r2SCAN meta-GGA gives La2Cu4InGa3 (space group P-4m2) a bulk modulus K of 90 GPa.
r2SCAN meta-GGA gives amorphous W61Si39 alloy (remark: a learned potential made the glass) a harmonic specific heat at 100 K of 0.111 J g⁻¹ K⁻¹, a harmonic specific heat at 150 K of 0.144 J g⁻¹ K⁻¹, a harmonic specific heat at 200 K of 0.164 J g⁻¹ K⁻¹, a harmonic specific heat at 250 K of 0.175 J g⁻¹ K⁻¹, a harmonic specific heat at 300 K of 0.182 J g⁻¹ K⁻¹ and a harmonic specific heat at 400 K of 0.191 J g⁻¹ K⁻¹.
r2SCAN meta-GGA predicts that orthorhombic BaPt2Cu2Au (space group Cccm) has a unit cell dimension a of 5.656 angstrom, a b-axis lattice constant of 9.472 angstrom, a unit-cell parameter c of 8.481 angstrom, a ρ_calc of 12.45 g/cc, an average nearest-neighbor distance of 2.724 angstrom and a mean bond length at the Cu site for 8-fold coordination of 2.709 angstrom.
HSE06 on a learned potential's paths gives Cu vacancy migration in triclinic Cu3Nb2O8 (space group P-1) (ion charge: 2, path: the easiest) a migration barrier of 0.87 eV.
r2SCAN meta-GGA predicts that monoclinic Cu2Ga2Te3S (space group C2) has a mean atomic volume of 25 Å³ per atom.
r2SCAN+rVV10 predicts that monoclinic RbSb3Se5 (space group P2_1/c) has an average electron effective mass of 0.56 m_0.
Experiment gives LiN3 (C2/m) a bulk modulus of 19.1 GPa (equation of state). rVV10 predicts that monoclinic lithium azide (space group C2/m) has a bulk modulus K of 42 GPa.
r2SCAN meta-GGA gives tetragonal Y2MgAu2 (space group P4/mbm) a formation enthalpy of -0.8 eV per atom.